Computed values

Task: estimate the DFT-r2SCAN result for ZnPdY in Pnma.
Answer: bulk modulus B 97 GPa

Task: estimate the DFT-r2SCAN result for MgPd4Ag3 in I4/mmm.
Answer: imaginary part of the interband dielectric function at 3 eV 9.8 and imaginary part of the interband dielectric function at 5 eV 4.5

Task: estimate the DFT-r2SCAN result for SnLi₄O₄ in Cmcm.
Answer: average electron effective mass 0.55 m0

Q: What does r2SCAN+rVV10 give for PdTe₄ in Pmna?
A: The average volume of palladium atoms by Bader partitioning is 17.9 Å^3 and the average volume of tellurium atoms by Bader partitioning is 30.7 Å^3.

Q: What does DFT-HSE06 give for a S-site vacancy (V_{S}) in AlHg₂AgS₄ in I4̄2m (remark: further charges may be stable)?
A: The (+2/0) defect level above the top of the valence band is 1.06 eV and the (+2/0) defect level below the bottom of the conduction band is 0.51 eV.

Task: estimate the DFT-PBEsol result for V₃CN₂ in Ima2.
Answer: enthalpy of formation -0.82 eV/atom

Task: estimate the r2SCAN+rVV10 result for AlGaZnTe₂Se₂ in P1.
Answer: elastic tensor component C45 -0.1 GPa, elastic tensor component C46 0.6 GPa and elastic tensor component C56 0.0 GPa

Task: estimate the AM05 result for Ag₃FeF₇ in Cmmm.
Answer: magnetic moment 0.37 μB/atom

Task: estimate the r2SCAN+rVV10 result for C₁₂H₁₇N₃O₃ in P1̄.
Answer: calculated lowest direct bandgap 2.08 eV

Task: estimate the the Boltzmann equation for a metal (r2SCAN, scaled by Ziman's formula, with PBEsol's spin-orbit correction) result for Ir₅NiLa₈ in I4̄.
Answer: ρ_ph(77 K) from Ziman's formula (r2SCAN, with any SOC correction) 23.07 micro-ohm cm

Task: estimate the DFT-r2SCAN result for GaNi₂La₅ in I4/mcm.
Answer: 5d orbital population per La atom (occupied states) 2.3, E_F-referenced center of mass of the occupied La 5d partial DOS -1.50 eV, 4f orbital population per La atom (occupied states) 0.2, E_F-referenced center of mass of the occupied La 4f partial DOS -1.16 eV, 3d orbital population per Ni atom (occupied states) 8.8 and E_F-referenced center of mass of the occupied Ni 3d partial DOS -1.93 eV

Q: What does DFT-r2SCAN give for the (110) surface plane of Nb₂Ta₄C₅ in C2/m (film thickness 4.5 Å)?
A: The average nearest-neighbor distance ⟨d_NN⟩ is 2.082 angstrom, the separation of the film's two opposite outermost atomic planes is 3.373 angstrom and the minimum nearest-neighbour distance is 2.027 angstrom.

Q: What does r2SCAN+rVV10 shifted to the HSE06 gap give for HgLi₂Cl₄ in P4̄2m?
A: The refractive index n (λ → ∞) is 1.76, the high-frequency relative permittivity is 3.09, the optical constant n at 589 nm is 1.80, the optical birefringence (λ → ∞) is 0.002, the birefringence Δn at 589 nm is 0.000 and the Abbe number V_d is 25.

Task: estimate the r2SCAN+U and HSE06 result for PtFeSbO₆ in P3̄1c.
Answer: vibrational frequency with the highest IR intensity 532 cm^-1, integrated molar absorption coefficient of the strongest IR band 3426 km/mol, summed IR intensity ΣI_IR 7462 km/mol and maximum polar LO phonon wavenumber 699 cm^-1

Q: What does DFT-r2SCAN give for Pu₂CuNaO₈ in P1̄?
A: The magnitude of m_s(Cu) with SOC is 0.63 μ_B and the magnitude of m_s(Pu) with SOC is 1.32 μ_B.

Q: What does r2SCAN+rVV10 give for Ac₂PrCs₃Te₆ in C2/m?
A: The density-of-states mass of conduction electrons is 1.2 m0, the CB effective density of states at 300 K is 3.3e+19 cm⁻³, the gap to the next-higher conduction band is 0.26 eV, the hole effective mass is 0.83 m0, the m_dh* is 1.4 m0 and the VB effective density of states at 300 K is 4.4e+19 cm⁻³.

Q: What does DFT-r2SCAN give for HfN in P63/mmc?
A: The average volume per atom is 11.6 Å3/atom.
In the lab, HfN (Fm-3m) shows a volume of 11.53 Å³/atom (diffraction).

Q: What does DFT-r2SCAN give for ZrRhAs in F-43m?
A: The enthalpy of formation is -1.16 eV/atom.

Task: estimate the r2SCAN+U result for Mn₂SnP₃O₁₂ in R3̄c.
Answer: density of states at the Fermi level with spin-orbit coupling 0.16 per eV per atom

Q: What does DFT-PBEsol give for WV₄Hf in F4̄3m?
A: The bulk modulus B is 203 GPa.

Task: estimate the r2SCAN+rVV10 result for a CoSn(101̄0)/SrTiO₃(110) stack.
Answer: shortest interatomic distance across the interface 1.84 angstrom and interface dipole 0.43 eV

Task: estimate the DFT-HSE06 result for Mn₃Zn₂O₈ in Pmn2₁.
Answer: largest absolute integrated magnetization in any Mn atomic sphere 2.63 μ_B

Q: What does SOGGA give for MgFe₂MnN in P4/mmm (+2% (001) biaxial strain)?
A: The density of states within about 0.2 eV of the Fermi energy is 0.807 states/eV per atom, the spin polarisation in the vicinity of the Fermi level is -39.62 %, the largest single-site spin moment (m_max) is 1.639 μ_B, the E_MCA (positive: easy axis, negative: easy plane) is -0.021 meV atom⁻¹, the volumetric magnetocrystalline anisotropy K_mc (positive for easy axis, negative for easy plane) is -0.309 MJ/m³ and the orbital contribution to the magnetic moment of the most magnetic element is 0.033 μ_B.

Q: What does r2SCAN + spin-orbit coupling give for CuHgSe₂O₆ in P2₁/c?
A: The Cu orbital moment for magnetization along [3 0 4̄] is 0.026 μ_B and the orbital moment per Cu atom for M ∥ [1 0 0.80] is 0.050 μ_B.